CaMn2P2 in I4/mmm by PBEsol => mean density of states in a window of roughly ±0.4 eV centred on E_F 0.767 states/eV per atom, spin polarisation in the vicinity of the Fermi level -28.94 %, maximum site-projected spin moment 0.995 μB [experimental value: CaMn2P2 (P-3m1): ordered moment = 4.2 μB (for Mn, give or take 0.5, at a low temperature, by neutron diffraction, on a single crystal)]
Mg₄Au in I4/m by r²SCAN => E_f -0.26 eV per atom
a-SiO₂/largely crystalline HfO₂ stack with a dipole layer of InO_x, 3.6×10¹⁴ cations cm⁻² by r²SCAN (remark: a learned potential made the glass; this method failed its lab check) => threshold voltage shift ΔV_th -0.152 V, added stack thickness Δt 1.203 Å, energy difference ΔE per cation relative to the parent oxide crystal 0.361 eV
CrMnFeAs in F4̄3m by r²SCAN => unscreened Drude plasma frequency ħω_p 1.78 eV, ħω of the lowest plasmon 20.57 eV, solar absorptance α_s (opaque) 48 %, visible light transmittance of a 10 nm film 19 %, average interband dielectric loss factor ε″ over the 800–2500 nm band 21
BaSrAu2P2 in P-3m1 by r²SCAN (remark: metallic, and in good metals electrons carry most of the heat) => Pugh's ratio B/G 1.69, compressional wave velocity 3.95 km s⁻¹, transverse acoustic velocity 2.27 km s⁻¹, average sound speed v_avg 2.52 km s⁻¹, Debye temperature (Θ_D) 259 K, lower limit of lattice thermal conductivity 0.56 W/(m·K)
Ag₃Pd₂Sn in C2, 7.5 GPa by r²SCAN => V/N 16.2 Å³ per atom
post-perovskite calcium stannate, 300 K by r²SCAN => lattice thermal conductivity along the a axis 19 W/(m·K), phonon thermal conductivity along b 7.5 W/(m·K), lattice thermal conductivity along the c axis 12 W/(m·K) [experimental value: CaSnO3 (Pnma): thermal conductivity = 0.0327 W/(cm K) (ceramic, 318.7 K, sample density 5.08 g/cm3, water absorption 0.57%, longitudinal heat flow)]
MgAu2In in P2/m by r²SCAN => magnesium electric field gradient (V_zz) 0.44 ×10²¹ V/m², EFG asymmetry parameter η at the Mg site 0.01, size of the Mg NMR quadrupolar coupling C_Q 2.14 MHz, frequency of the uppermost Mg NQR line 0.641 MHz, indium electric field gradient (V_zz) -6.45 ×10²¹ V/m², EFG asymmetry parameter η at the In site 0.03
HfAuAl in P6₃/mmc by r²SCAN => frequency of the lowest Γ-point optical mode (negative values denote imaginary frequencies) -90.80 cm⁻¹
Y₄MgRu₃ in P4/mmm by r²SCAN => shortest Y–Ru bond length 2.94 Å, shortest Y–Mg bond length 3.08 Å
ZrTiPtS6 in P3m1 by r2SCAN+D3(BJ) => electron effective mass 0.92 m_0
C₁₃H₁₇N₃O₄ in P1̄ by r2SCAN+rVV10 => distance to the convex hull 290 meV per atom, cohesive energy per atom 4.66 eV per atom, density ρ 1.48 g/cm^3
α-chromium(311), 4.7 Å thick by MS1 (remark: doubtful) => mean density of states in a window of roughly ±0.2 eV centred on E_F 0.729 states/eV per atom, spin polarisation in the vicinity of the Fermi level 6.45 %, maximum site-projected spin moment 2.972 μB
Li2CeAs2 in P-3m1 by r²SCAN => shortest Li–As bond length 2.66 Å, shortest Ce–As bond length 2.93 Å
La₂WMoC₃ in Cm by r²SCAN => color coordinate L* 72, colour parameter a* 3, b* value 5, colour coordinate C* (CIELAB) 5
Co3Pt7 in C2/m by r²SCAN => shortest Co–Pt bond length 2.62 Å, first-neighbor distance r(Pt–Pt) 2.70 Å
LaVO3 in P21/c, O migration by the vacancy mechanism, charge: -2, path: the easiest that leads in all three directions by r2SCAN+U on a learned potential's paths => activation energy for migration in all three dimensions 0.67 eV
InGa3SbAs3 in Amm2, at 1 GPa by r²SCAN => V/N 25.2 Å³ per atom
Hf₃Co/amorphous Al₂O₃ interface by r²SCAN (remark: a learned potential made the glass; this method failed a lab check: effective work function on HfO₂) => effective workfunction Φ_eff 3.59 eV
SnTi/amorphous Al₂O₃ interface by r2SCAN with HSE06 band edges (remark: a learned potential made the glass; doubtful) => Schottky barrier Φ_p 4.267 eV
ScNi₅ in Cmmm by r²SCAN => E_f -0.20 eV per atom
baddeleyite (zirconium dioxide), La-Nb pair (La_Zr–Nb_Zr) by HSE06 (remark: the host may rearrange around La_Zr–Nb_Zr(+2)) => defect magnetic moment μ in the q = +2 state 2 μB
Li2EuGeO2S2 in C2 by r²SCAN => shortest Ge–O bond length 1.77 Å, shortest Li–O bond length 1.94 Å, shortest Ge–S bond length 2.21 Å, shortest Eu–O bond length 2.46 Å
Ba₂Zn₄Ga₃Al in P4̄m2 by r²SCAN => D(E_F) 0.42 per eV per atom